Q: What does WC give for Pt2NiAl3 (P-4m2)?
A: The computed energy gap is 0.00 eV.

Q: What does hybrid DFT (HSE06) give for TlHgPS4 (P21/m)?
A: The computed energy gap is 1.99 eV.

Q: What does hybrid DFT (HSE06) give for GePS (Pnna)?
A: The computed energy gap is 2.66 eV.

Q: What does DFT (r2SCAN) give for Y2CBi (R-3m)?
A: The computed energy gap is 0.00 eV.

Q: What does hybrid DFT (HSE06) give for C8H8BNF2 (P21)?
A: The computed energy gap is 2.12 eV.

Task: estimate the hybrid DFT (HSE06) result for ZnTiN2 (I-42d) (+3.38% shear strain between [001] and [100]).
Answer: computed energy gap 2.74 eV

Task: estimate the hybrid DFT (HSE06) result for AmVS3 (Pnma).
Answer: computed energy gap 0.48 eV

Q: What does hybrid DFT (HSE06) give for LiRhP4O12 (C2/c)?
A: The computed energy gap is 3.81 eV.

Q: What does DFT (r2SCAN) give for dipotassium dimolybdate (P-1)?
A: The computed energy gap is 3.81 eV.

Q: What does hybrid DFT (HSE06) give for Rb2PtPo2 (Immm)?
A: The computed energy gap is 1.04 eV.

Q: What does r²SCAN+U give for CaInCr2O8 (I-4m2)?
A: The computed energy gap is 0.52 eV.

Task: estimate the DFT (r2SCAN) result for beta-tricalcium dinitride.
Answer: computed energy gap 1.22 eV
As measured, Ca3N2 (α, anti-bixbyite, Ia-3) has a band gap of 1.55 eV.

Task: estimate the hybrid DFT (HSE06) result for ordered Mg0.75Cd0.25Te (I-42m).
Answer: computed energy gap 2.85 eV
In experiments on Mg0.75Cd0.25Te (alloy, F-43m), the band gap is 2.8 eV (film).

Q: What does vdW-DF-cx give for Mo2Ag2Cu (I4mm) (+2.4% [001] uniaxial strain, lateral dimensions fixed)?
A: The computed energy gap is 0.00 eV.

Q: What does hybrid DFT (HSE06) give for LaPd2SiH (Cmcm)?
A: The computed energy gap is 0.00 eV.

Task: estimate the r²SCAN+U result for Na2Ni(CO3)(SO4) (P21/m).
Answer: computed energy gap 3.50 eV